First-principles data

## Cs2Na2PdSn4 (space group C2/c, no. 15)
PBE results
density: 4.24 g/cc
ΔE vs. competing phases: 19 meV atom⁻¹
cohesive energy: 2.53 eV per atom

## LiMn2SbO6 (space group P312, no. 149)
r2SCAN results
density: 5.16 g/cc
ΔE vs. competing phases: 33 meV atom⁻¹
cohesive energy: 4.69 eV per atom

## orthorhombic YMnO3 (space group Pnma, no. 62)
r2SCAN+U results
density: 5.60 g/cc
experimental value: YMnO3 (hexagonal, P63cm): density = 5.14 g/cm³ (single crystal)

## K3V(O2)4 (space group I-42m, no. 121), no spin
r2SCAN results
density: 2.88 g/cc
cohesive energy: 3.93 eV per atom

## VCr2C2 (space group Cmcm, no. 63), no spin
r2SCAN results
density: 6.52 g/cc
cohesive energy: 5.49 eV per atom
density of states at the Fermi energy: 0.705 per eV per atom

## ScAl(PO4)2 (space group I-4m2)
r2SCAN results
density: 3.73 g/cc
ΔE vs. competing phases: 158 meV atom⁻¹
cohesive energy: 5.95 eV per atom

## rhombohedral GeSe
PBEsol results
density: 5.753 g/cc
mean distance to the closest neighbouring atom: 2.661 angstrom
lattice parameter a: 3.917 angstrom
lattice parameter c: 9.877 angstrom
average nearest-neighbor distance at the 6-coordinate Se site: 2.804 angstrom
experimental value: c = 10.01 Å (powder XRD); GeSe (orthorhombic, Pnma): density = 5.6 g/cm³ (298 K)

## CaCuO(BO3) (space group Pmma)
r2SCAN results
density: 3.70 g/cc
ΔE vs. competing phases: 209 meV atom⁻¹
cohesive energy: 5.37 eV per atom
density of states at the Fermi energy: 0.25 per eV per atom